Sr2Nb2O7 (Cmc21, Z = 4) by measurement -> unit cell volume 597.4 Å³
Tl2Ba2CuO6 (tetragonal Tl-2201, I4/mmm, Z = 2, single crystal, annealed in N2, quenched from 873 K, Tc 85 K, slightly oxygen deficient, single-crystal X-ray diffraction) by measurement -> unit cell volume 345.5 Å³
CaCrF4 (KBrF4 type, I4/mcm, Z = 4) by measurement -> unit cell volume 315.4 Å³
H7C6NO2 (R-3, hexagonal axes, 288 atoms per cell, 90 K, diffraction) by measurement -> unit cell volume 2869 Å³
LiHoS2 (α-NaFeO2 type, R-3m, hexagonal axes, Z = 3, X-ray diffraction) by measurement -> unit cell volume 245.8 Å³
Co21U2B6 (Cr23C6 type (tau), Fm-3m, Z = 4) by measurement -> unit cell volume 1198 Å³
C8H24F6N7NiP (P-1, 47 atoms per cell, 293 K, diffraction) by measurement -> unit cell volume 423.6 Å³
C7H5N (C2/c, Z = 4, 123 K, diffraction) by measurement -> unit cell volume 564 Å³
H6C5O2 (P212121, 52 atoms per cell, 163 K, diffraction) by measurement -> unit cell volume 477.9 Å³
CaMgSi (Pnma, 12 atoms per cell, 100 K, diffraction) by measurement -> unit cell volume 272.1 Å³
C14H13Si (P-1, 56 atoms per cell, 296 K, diffraction) by measurement -> unit cell volume 617.4 Å³
BaAl2Ge2 (I4/mmm, Z = 2, diffraction) by measurement -> unit cell volume 235.6 Å³